Simulation summary

monoclinic RbNI in No. 14; r2SCAN+rVV10; volume 45.0 Å³ per atom
trigonal Zn2CdMgTe4 in No. 156; r2SCAN; volume 31.5 Å³ per atom
orthorhombic AmLiO2 in No. 62; r2SCAN; volume 13.6 Å³ per atom
rhombohedral KPF6 in No. 148; r2SCAN; volume 12.9 Å³ per atom [observed: KPF6 (Pa-3): volume = 14.32 Å³/atom (diffraction)]
antiperovskite Sc3AlC in Pm-3m; PBEsol; volume 17.8 Å³ per atom
Y18Cu6GeSi5S42 in R3; r2SCANh; volume 20.1 Å³ per atom
rhombohedral Al3PtPd3Si in No. 146; r2SCAN; volume 14.3 Å³ per atom
tetragonal In7P2As2Sb3 in No. 119; r2SCAN; volume 30.4 Å³ per atom
orthorhombic CuZr3N in No. 63; HSE06; volume 16.5 Å³ per atom
tetragonal ordered In0.2Al0.8Sb in No. 82; PBEsol; volume 30.1 Å³ per atom
TlSe-type In0.5Ga0.5Te in No. 140, +2% [100] uniaxial strain; MACE-MPA-0 (machine-learned potential); volume 31.7 Å³ per atom
hexagonal ZnCdMgO3 in No. 169; r2SCAN; volume 12.7 Å³ per atom
triclinic MoTa2Ti3 in No. 2; r2SCAN; volume 17.1 Å³ per atom
rhombohedral CuNi2Si4 in No. 166; r2SCAN; volume 13.2 Å³ per atom
cubic InIr4Y in No. 216; PET-OMat-S (machine-learned potential); volume 17.7 Å³ per atom
rhombohedral C4Br6 in No. 166, 4.5 GPa; r2SCAN+D3(BJ); volume 21.2 Å³ per atom
CsCrSb2S7 in C2; PBEsol; volume 29.4 Å³ per atom
hexagonal ZnTe in No. 181, 8 GPa; r2SCAN; volume 23.1 Å³ per atom [observed: ZnTe (F-43m) at ambient pressure: volume = 28.22 Å³/atom (diffraction)]
orthorhombic RuS2 in No. 58; r2SCAN+rVV10; volume 15.2 Å³ per atom [observed: RuS2 (Pa-3): volume = 14.72 Å³/atom (diffraction)]
monoclinic PbSnS2 in No. 6; LDA; volume 23.5 Å³ per atom
tetragonal Cr5P3 in No. 140; r2SCAN; volume 12.1 Å³ per atom
monoclinic Sr2AlGeBi in No. 11; N12; volume 31.2 Å³ per atom
tetragonal Sm4Na5Si4O16F in No. 82; r2SCAN; volume 12.6 Å³ per atom
trigonal Zn2TlRbP2 in No. 164; LDA; volume 23.0 Å³ per atom
monoclinic OsCs2O2Br4 in No. 12; r2SCAN+D3(BJ)-ATM; volume 31.9 Å³ per atom
monoclinic Tl4FrF5 in No. 12; r2SCAN; volume 23.2 Å³ per atom
AgBi3 in Imm2; r2SCAN; volume 29.6 Å³ per atom
orthorhombic PrTeI in No. 59; r2SCAN+rVV10; volume 38.2 Å³ per atom
triclinic Co8P8Te5Se3 in No. 1; HSE06; volume 15.9 Å³ per atom
hexagonal InMn in No. 191, -1% [11-20] uniaxial strain; PBEsol; volume 18.8 Å³ per atom
monoclinic Na2H2Se in No. 15; r2SCAN; volume 16.4 Å³ per atom
rhombohedral NiSi64 in No. 166; r2SCAN; volume 19.9 Å³ per atom